orthorhombic zirconium disilicide (ZrSi2) (Pnma) / r2SCAN / resistivity ρa at T = 300 K 26 μΩ-cm / ρb(300 K) 26 μΩ-cm / electrical resistivity along the c axis at 300 K 36 μΩ-cm; vs expt.: ZrSi2 (Cmcm): resistivity 35 μΩ cm (295 K); ZrSi2 (phase not stated): resistivity 35 μΩ cm (single crystal, high-purity bulk)
monoclinic IrLa6P2Se3 (C2/m) / r2SCAN+rVV10 / C44 52.8 GPa / C55 35.0 GPa / C66 31.2 GPa / C15 15.9 GPa / C25 -5.8 GPa / C35 -2.3 GPa
CdZn3S2Se2 (R3m) / PBEsol / formation energy -0.7 eV per atom
MgCdZnO3 (P3m1) / r2SCAN / cell parameter a 3.317 Å / lattice constant c 8.348 Å / theoretical density 5.220 g/cc / mean NN distance 1.997 Å / d_min(O–first shell) 1.940 Å / longest O–neighbour distance in the first coordination sphere 2.203 Å
monoclinic CuKP2S5 (P21/c) / r2SCAN / abs(CQ) for Cu 9.91 MHz / Cu NQR frequency ν_NQR (highest line) 5.23 MHz
trigonal C6H15BrN3NaO3 (P31c) / r2SCAN+rVV10 and r2SCAN / C11 45.1 GPa / C12 16.7 GPa / C13 13.9 GPa / C33 33.0 GPa / C44 10.9 GPa / C15 -2.7 GPa
Pt2Si (I4/mmm), Re substituting for Si, 1 in 8 / PBEsol / cell parameter a 3.915 Å / lattice constant c 6.118 Å / average bond length at the dopant site (8 nearest neighbors) 2.581 Å / volume change per atom 2.202 %
monoclinic ordered Zr0.5Ti1.5Ni (C2/m) / r2SCAN / minimum Ti–Ni interatomic distance 2.34 Å / minimum Zr–Ni interatomic distance 2.63 Å
Pca21 ZrO2(110) on Ia-3 In2O3(110) / r2SCAN+rVV10 / ideal work of separation 3.00 J m-2 / minimum distance across the interface d_min 2.07 Å / interfacial dipole 0.154 eV
YCoAl4 (Cmcm) / r2SCAN / density of electronic states at εF 0.33 per eV per atom
Rb2CaUS4 (P2/m) / r2SCAN+rVV10 / distance to the convex hull 0.0 meV per atom / cohesive energy 4.68 eV per atom / theoretical density 4.31 g/cc
monoclinic gallium oxide (100)/tetragonal magnesium fluoride (100) heterojunction / r2SCAN+rVV10 with HSE06 band edges / valence band offset Ev(Ga2O3) − Ev(MgF2) 2.40 eV / conduction band offset Ec(Ga2O3) − Ec(MgF2) -3.06 eV
orthorhombic In2Au3Sr2 (Cmcm) / r2SCAN / Au–Au nearest-neighbor distance 2.70 Å / minimum Au–In interatomic distance 2.82 Å / minimum Sr–Au interatomic distance 3.20 Å
B2 CaCd (Pm-3m) / r2SCAN / theoretical density 4.55 g/cc / energy above the convex hull of competing phases -41 meV per atom / cohesive energy 1.95 eV per atom / DOS at EF 0.59 per eV per atom
rhombohedral IrRbS2 (R-3m) / HSE06 / computed lowest direct bandgap 2.509 eV
tetragonal ordered Hf0.75Ti0.25Rh (P4/mmm) / r2SCAN / plasma energy ħω_p 4.91 eV / Fermi-surface rms average of vF 4.13 ×10⁵ m/s / resistivity–mean free path product (ρλ) 8.99 ×10⁻¹⁶ Ω m² / lowest plasma frequency ωp 3.39 eV / largest principal plasma frequency 5.52 eV / product of bulk resistivity and mean free path (ρ0λ) along the optimal axis 7.21 ×10⁻¹⁶ Ω m²